When m-zirconium dioxide (external pressure of 12 GPa) is calculated with DFT-PBEsol (remark: doubtful), the electron effective mass is 0.93 m_e.
When CuGe2N3 (Cmc21) is calculated with DFT-r2SCAN, the electron effective mass is 0.20 m_e.
When ordered Al0.5Ga1.5O3 (R3, rhombohedral) (biaxially strained by -1.5% in the (0001) plane) is calculated with r2SCAN+D3(BJ), the electron effective mass is 0.29 m_e.
When Cl1 Ga1 Te1 (P3m1, trigonal) is calculated with DFT-r2SCAN, the electron effective mass is 0.42 m_e.
When ilmenite-type lithium metaarsenate (R-3, rhombohedral) is calculated with DFT-r2SCAN, the electron effective mass is 0.56 m_e.
We ran DFT-r2SCAN on Li4 N4 Sc1 Ta1 (P2/m, monoclinic) and found that its electron effective mass is 0.67 m_e.
When ordered Ba0.5Sr0.5ZrO3 (Amm2, orthorhombic) (uniaxial strain ε = +1.5% along [010]) is calculated with DFT-PBE (remark: doubtful: differences from other cells or methods may come from unequal k-meshes, smearings or other settings), the electron effective mass is 0.54 m_e.
We ran DFT-PBEsol on cubic indium(III) phosphide (F-43m, cubic) (biaxially strained by -1% in the (111) plane) and found that its electron effective mass is 0.05 m_e. As measured, unstrained InP (zincblende, F-43m) has an electron mass of 0.08 m_e (298 K).
We ran revPBE on Ca1 O2 Zn1 (Cmmm, orthorhombic) and found that its electron effective mass is 0.35 m_e.
When rock-salt NaCl (Fm-3m, cubic) is calculated with DFT-PBEsol, the electron effective mass is 0.39 m_e.
We ran r2SCAN+rVV10 on Bi1 Br6 Cs2 Ga1 (Fm-3m, cubic) and found that its electron effective mass is 0.27 m_e.
We ran WC on LaYNb2O8 (C2) and found that its electron effective mass is 1.23 m_e.
We ran vdW-DF-C09 on K1 Li1 Te1 (P4/nmm, tetragonal) (external pressure of 1 GPa) and found that its electron effective mass is 0.24 m_e.
When Pb1 Te2 Zn1 (P6_3mc, hexagonal) is calculated with r2SCAN+rVV10, the electron effective mass is 0.23 m_e.
We ran DFT-PBE on In1 N6 Sc5 (Cmmm, orthorhombic) ((100) plane strained biaxially by +2%, remaining dimensions unchanged) and found that its electron effective mass is 0.29 m_e.
We ran DFT-r2SCAN on vacancy-ordered double perovskite Rb2SnCl6 (Fm-3m) and found that its electron effective mass is 0.52 m_e.
We ran DFT-r2SCAN on zinc-blende silicon carbide and found that its electron effective mass is 0.29 m_e. When SiC (F-43m) is measured, the electron mass is 0.31 m_e (zincblende).
We ran r2SCAN+rVV10 on Br3 Hg1 Rb1 (Pnma, orthorhombic) and found that its electron effective mass is 0.68 m_e.
We ran r2SCAN+rVV10 on Al2 Ba1 Te4 (I422, tetragonal) and found that its electron effective mass is 0.33 m_e.
We ran LDA+U on O5 Sb1 Ta1 (I4mm, tetragonal) and found that its electron effective mass is 0.94 m_e.
When sphalerite-type cadmium selenide (biaxially strained by +0.5% in the (001) plane) is calculated with DFT-PBE, the electron effective mass is 0.06 m_e. Measurements on CdSe (F-43m) find an electron mass of 0.119 m_e (film, doped, 10.5 nm, 4.2 K, cyclotron resonance).
When zinc silicon nitride (P3m1, trigonal) ((10-10) plane strained biaxially by +2%, remaining dimensions unchanged) is calculated with GLLB-SC, the electron effective mass is 0.25 m_e.
We ran DFT-PBEsol on Cu1 Li2 Sb1 (F-43m, cubic) (uniaxial [111] strain of +2%, laterally clamped) and found that its electron effective mass is 0.47 m_e.
We ran r2SCAN+rVV10 on Y4N2S3 (C2/m) and found that its electron effective mass is 1.07 m_e.
When Hf1 Mn1 O3 (R3c, rhombohedral) is calculated with DFT-PBEsol (remark: not the ground state; doubtful), the electron effective mass is 2.73 m_e.
We ran DFT-r2SCAN on ordered AlAs0.25Sb0.75 (P-43m, cubic) and found that its electron effective mass is 0.18 m_e.
When wurtzite cadmium sulphide is calculated with DFT-PBEsol, the electron effective mass is 0.12 m_e. Experimentally, CdS (P63mc) has an electron mass of 0.2 m_e (0 K).
When ordered Na1.75Li0.25S (P-43m, cubic) is calculated with DFT-r2SCAN, the electron effective mass is 0.32 m_e.